Calculated properties

GeZr2 (I4/mmm) was studied in r2SCAN meta-GGA, where its elastic shear modulus equals 63.3 GPa, its elastic modulus equals 162 GPa, its Poisson's ratio σ equals 0.28, its density equals 7.06 g/cm3, its bulk modulus under hydrostatic loading equals 124 GPa and its elastic anisotropy index Aᵁ equals 1.4.

Within r²SCAN+U, LaMo2O6 (P21) is found to have an elastic shear modulus of 46 GPa and an elastic modulus of 124 GPa.

Within r²SCAN+rVV10, O5Pb3Te (Cmc21) is found to have a Te 5p electron count per atom (filled states) of 2.0, a centre of gravity of the occupied Te 5p states with respect to the top of the valence band of -4.37 eV, an O 2p electron count per atom (filled states) of 4.9 and a centre of gravity of the occupied O 2p states with respect to the top of the valence band of -2.61 eV.

Within r2SCAN meta-GGA, sodium metavanadate (Pbcn) is found to have an area-averaged γ of the equilibrium crystal shape (ECS) of 0.44 J/m2, a percentage area of the main crystallographic form in the equilibrium habit of 60 %, a flatness of the equilibrium crystal habit of 1.04, an elongation of the crystal's equilibrium form of 1.82, a Wulff shape sphericity Ψ of 0.85 and an E_f of a 5 nm nanoparticle of -2.447 eV atom⁻¹.

Within r2SCAN meta-GGA, Y3CoO (Pnma) is found to have a net magnetic moment μ of 0.00 μ_B/atom.

Mg2MoO6Sc (P1) was studied in r²SCAN+U, where its avg. Bader charge (Mg) equals 1.76 e, its avg. Bader charge (Sc) equals 2.10 e, its avg. Bader charge (Mo) equals 2.67 e and its avg. Bader charge (O) equals -1.38 e.

Within r2SCAN meta-GGA, Ba2PdAu3Ge4 (P-4m2) is found to have a width of the hyperbolic region of 0.00 eV and an absorptive part ε2 of the interband dielectric function averaged from 800 to 2500 nm of 29.

Within r2SCAN meta-GGA, Ti3Pd2Zn2 (R-3m) is found to have a mean atoms-in-molecules (AIM) basin volume for Ti of 11.5 Å3, a mean atoms-in-molecules (AIM) basin volume for Pd of 20.7 Å3 and a mean atoms-in-molecules (AIM) basin volume for Zn of 14.7 Å3.

Within r²SCAN+U, FeGeLi4O6 (C2) is found to have a net magnetic moment μ of 0.00 μ_B/atom.

GaAs(110) (F-43m)/AgInS2(110) (I-42d) was studied in r²SCAN+rVV10, where its work of separation per unit interface area equals 1.38 J/m2, its minimum distance across the interface equals 2.31 angstrom and its interfacial dipole step Δ_dip equals -0.24 eV.

Within HSE06 hybrid DFT, Br2Cl4Cs2Se (I4/mmm) is found to have a V/N of 34.3 A^3/atom.

Ga3Pt4Y2 (Cmce) was studied in r2SCAN meta-GGA, where its density of states at the Fermi level equals 0.45 per eV per atom.

hexagonal lithium peroxide was studied in HSE06 hybrid DFT, where its calculated bandgap energy equals 4.62 eV. In experiments on it, the optical gap is 3.0 eV (powder, 295 K, UV/Vis diffuse reflectance).

Ca2La3Sb3 (P63/mcm) was studied in r²SCAN+rVV10, where its elastic shear modulus equals 29.7 GPa, its elastic modulus equals 74.6 GPa, its Poisson's ratio σ equals 0.26, its density equals 5.66 g/cm3, its bulk modulus under hydrostatic loading equals 50.7 GPa and its elastic anisotropy index Aᵁ equals 0.28.

pyrochlore O7V2Y2 was studied in PBEsol+U (remark: without LO-TO splitting), where its highest phonon wavenumber at q = 0 (without LO–TO splitting) equals 736 cm^-1.

La4O (P63mc) (no spin) was studied in r2SCAN meta-GGA, where its formation enthalpy equals -1.17 eV atom⁻¹.

pyroxene-type iron metagermanate was studied in r²SCAN+U shifted to the HSE06 gap, where its static refractive index n(0) equals 1.92, its high-frequency dielectric constant equals 3.68, its n at 589 nm equals 1.97, its long-wavelength Δn equals 0.039, its birefringence at 589 nm equals 0.045 and its photon energy hν at the 1 per micron onset of direct absorption equals 3.38 eV.

Within DFT-LDA, Ag2BiCl4S2Sb (Amm2) is found to have an effective mass of electrons of 0.34 m0.

Within HSE06 hybrid DFT, Br4NaSe (P-1) is found to have a calculated bandgap energy of 0.82 eV.

Within r²SCAN+rVV10 with HSE06 band edges, CuInS2(110) (I-42d) with a BaTiO3(110) (P4mm) overlayer is found to have a valence-band offset (BaTiO3 minus CuInS2) of -2.31 eV and a conduction-band offset (BaTiO3 minus CuInS2) of -0.209 eV.

Within r2SCAN meta-GGA, Al3Ga2I9Se (P1) is found to have a density of 3.54 g/cm3, an energy above the convex hull of competing phases of 20 meV per atom and a cohesive energy of 2.71 eV atom⁻¹.

Within r2SCAN meta-GGA, nickel is found to have a mean linear CTE at room temperature of 10.9 10⁻⁶/K, a linear thermal expansivity α averaged over the range 300–1000 K of 11.7 10⁻⁶/K, a full-QHA average linear expansion coefficient α at room temperature of 11.5 10⁻⁶/K, an electronic contribution to the thermal expansion coefficient of 0.1 10⁻⁶/K, an average Gruneisen parameter at room temperature of 1.87 and an isochoric temperature derivative of pressure at room temperature of 7.0 MPa/K. As measured, it has a linear thermal expansion coefficient of 13 10⁻⁶/K (fcc, 273 to 373 K) and a Grüneisen parameter of 1.91 (at normal volume (V/V0 = 1)).

Within r2SCAN meta-GGA, AuCaSn2 (Cmcm) is found to have a ratio of absorption cross-section to particle volume for a small sphere suspended in water at wavelengths of 400 to 700 nm of 12 μm²/μm³ and a ratio of absorption cross-section to particle volume for a small sphere suspended in water at wavelengths of 700 to 1350 nm of 5.7 μm²/μm³.

a-As44In18S38 was studied in r²SCAN+rVV10 (remark: a learned potential made the glass; this method failed its lab check; its conductivities tend to be low), where its Allen–Feldman thermal conductivity κAF at room temperature equals 0.217 W/mK and its thermal diffusivity (300 K) equals 0.141 mm²/s.

Within r2SCAN meta-GGA, Ag3F7Y (Cm) is found to have an Ag 4d electron count per atom (filled states) of 9.7, an EF-referenced center of mass of the occupied Ag 4d partial DOS of -1.65 eV, an Y 4d electron count per atom (filled states) of 1.0, an EF-referenced center of mass of the occupied Y 4d partial DOS of -4.58 eV, a F 2p electron count per atom (filled states) of 5.6 and an EF-referenced center of mass of the occupied F 2p partial DOS of -3.93 eV.

Within HSE06+BSE, lanthanum scandate (R-3) (remark: doubtful) is found to have a binding energy of the lowest Q = 0 exciton of 0.590 eV, a lowest dipole-allowed exciton energy of 5.175 eV and a refractive index n at 589 nm with electron-hole interaction of 2.160. As measured, LaScO3 (Pnma) has a refractive index of 2.15 (film, ellipsometry at 400 nm).

Within DFT (PBEsol), the Hf(Ti) defect in N6TiZr5 (P-3m1) (1 in 4) is found to have a density of electronic states g(E) within roughly 0.4 eV on either side of the Fermi level of 0.330 states/eV per atom.

Within DFT (PBEsol), the (101) facet of AlCu4Y5 (P4/mmm) (10.1 Å film) (remark: doubtful) is found to have a density of electronic states g(E) within roughly 0.2 eV on either side of the Fermi level of 0.949 states/eV per atom.

Within r2SCAN meta-GGA, Pb on Zr's site in amorphous ZrO2 (mean over sites) (remark: the same calculation in HSE06 failed its lab check; a learned potential made the glass) is found to have a donor level (+/0) above Ev of 0.30 eV, an acceptor level (0/-) above Ev of 2.22 eV, a double acceptor level (-/2-) above Ev of 1.71 eV and a transition level (0/2-) above Ev of 1.97 eV.

CdHgSr (P-6m2) was studied in r2SCAN meta-GGA, where its ρλ product along the least favorable axis equals 16.2 ×10⁻¹⁶ Ω m².

TiN(100) (Fm-3m)/RuGe(100) (P213) was studied in r²SCAN+rVV10, where its minimum interfacial distance equals 2.04 angstrom and its interface dipole (ID) equals -1.80 eV.

La2MoO12Te3 (Pnma) was studied in r2SCAN meta-GGA, where its C44 equals 19.7 GPa, its C55 equals 24.5 GPa and its C66 equals 25.8 GPa.